DFT results

Within HSE06, Ca3UNp2N6 in C2/m is found to have a computed band gap of 0.27 eV.

potassium hexafluorobromate(V) in R-3m, No. 166 was studied in r²SCAN (remark: has imaginary modes; without LO-TO splitting), where its top optical phonon equals 566 cm-1. Experimentally, KBrF6 (R-3) has a highest zone-centre phonon of 566 cm⁻¹ (powder, Raman spectroscopy at room temperature).

β-AlIn0.5Ga0.5O3/β-Al0.5Ga1.5O3 on β-AlIn0.25Ga0.75O3(−201) was studied in a dielectric-dependent hybrid with spin–orbit coupling (remark: this method failed a lab check: barrier for holes), where its hole barrier from the first layer into the second equals 0.254 eV.

Within r²SCAN+U, cobaltous chromate in Cmcm, No. 63 is found to have a mean on site force constant (Co) of 158 N/m, a mean on site force constant (Cr) of 951 N/m and a mean on site force constant (O) of 264 N/m.

Within r²SCAN+rVV10, Cm(NO3)(OH)2 in P21, No. 4 is found to have an energy of formation of -1.60 eV/atom.

Within HSE06, CsNaFe2I8 in P-3, No. 147 is found to have a sizes of the largest moments within atomic spheres (Fe) of 3.88 μB and a sizes of the largest moments within atomic spheres (I) of 0.13 μB.

CsGeTaS5 in P-1, No. 2 (at p = 3 GPa) was studied in PBEsol, where its volume equals 22.7 Å³/atom.

Mg2CdAs2 in P3m1 was studied in r²SCAN, where its energy above hull equals 34 meV/atom, its cohesive energy equals 2.60 eV/atom and its density equals 4.75 g/cm³.

Within r²SCAN+rVV10, Ba2Ga in I4/mmm, No. 139 is found to have a reflectance (450 nm) of 48 %, a reflectance (550 nm) of 56 %, a reflectance (633 nm) of 53 % and a reflectance (650 nm) of 53 %.

Sc3ZrSi8 in Pmm2, No. 25 was studied in r²SCAN, where its unscreened plasma energy of free electrons equals 4.50 eV, its least unscreened plasma energy over polarisations equals 2.63 eV, its lowest plasmon equals 17.42 eV, its sunlight absorbed by an opaque piece equals 43 %, its daylight through a 10 nm film equals 22 % and its width of hyperbolic range equals 0.00 eV.

Y2Se in P-3m1, No. 164 was studied in r²SCAN+rVV10, where its log moment slope with log volume equals -0.18 and its hydrostatic bulk modulus equals 62.1 GPa.

C14H10N6O4Zn in Cc was studied in r²SCAN+rVV10 shifted to the HSE06 gap, where its refractive index at long wavelengths equals 1.75, its electronic permittivity equals 3.06, its refractive index at 589 nm equals 1.80, its birefringence at long wavelengths equals 0.157, its birefringence at 589 nm equals 0.174 and its Abbe number equals 21.

Al2AmSi2O8 in P-3c1, No. 165 was studied in r²SCAN, where its field gradient Vzz (Al) equals -0.92 ×10²¹ V/m², its field gradient's asymmetry (Al) equals 0.00, its quadrupole coupling size (Al) equals 3.26 MHz, its highest NQR line (Al) equals 0.978 MHz, its field gradient Vzz (Si) equals -1.07 ×10²¹ V/m² and its field gradient's asymmetry (Si) equals 0.00.

Within HSE06, the (110) surface plane of CsCl-type ScAu (slab thickness = 14.2 Å) (remark: doubtful: it includes the strain energy of another functional's geometry) is found to have a surface energy of 1.22 J/m2.

Sr2Ni5Ga4 in Fmmm was studied in r²SCAN, where its interband ε2 (3 eV) equals 9.4 and its interband ε2 (5 eV) equals 6.1.

monolayer SnO on NbS2 was studied in r²SCAN+rVV10 with HSE06 band edges (remark: this method failed a lab check: a barrier's change between two contacts, against spectra), where its electron barrier equals 3.21 eV and its hole barrier equals 0.780 eV.